Compound; Space group; Case; Method; Remark; Result; lab value
Ba2In2Se5; Pbca; -; BEEF-vdW; -; "a 12.537 Å; lattice parameter b 13.977 Å; unit-cell edge length c 13.518 Å"; a = 12.225, b = 13.657, c = 13.182 Å (diffraction, on the paper's own axes)
V5RhGa2; P-4m2; -; DFT-r2SCAN; -; "a 4.712 Å; unit-cell edge length c 4.805 Å; density ρ 7.735 g/cc; average nearest-neighbor distance 2.417 Å"; -
C8H32N4O16P4; I-4; at 1 GPa; r2SCAN+D3(BJ); doubtful: two programs disagree under rVV10; a 10.30 Å; C8H32N4O16P4 (I-4) at ambient pressure: a = 10.746, c = 10.071 Å (diffraction structure refinement)
beta-AgI; -; -; revPBE+D3; -; "a 4.566 Å; unit-cell edge length c 7.532 Å"; a = 4.59, c = 7.53 Å (wurtzite, X-ray diffraction)
SrRuP; P4/nmm; -; DFT-r2SCAN; -; "a 4.019 Å; unit-cell edge length c 9.083 Å; density ρ 4.971 g/cc; average nearest-neighbor distance 2.625 Å; average distance d_avg from Sr to the 8 nearest atoms 3.285 Å"; -
Zr2TiSiO8; Cmm2; Hf(Ti) defect, 1 in 4; DFT-HSE06; -; "a 6.518 Å; lattice parameter b 6.567 Å; unit-cell edge length c 6.129 Å; average distance from the dopant site to its 6 nearest neighbors 2.067 Å; relative change in mean atomic volume 1.318 %"; -
Ti10CdIn; C2/m; -2% uniaxial strain along [100]; DFT-r2SCAN; -; "a 8.191 Å; lattice parameter b 8.339 Å; unit-cell edge length c 6.539 Å; density ρ 5.526 g/cc; average nearest-neighbor distance 2.862 Å; min. Cd–1NN distance 2.922 Å"; -
Ta3AsP2; P-6m2; S(P) defect, 1 in 8; DFT-r2SCAN; -; "a 3.345 Å; unit-cell edge length c 10.06 Å; average distance from the dopant site to its 6 nearest neighbors 2.538 Å; relative change in mean atomic volume -0.290 %"; -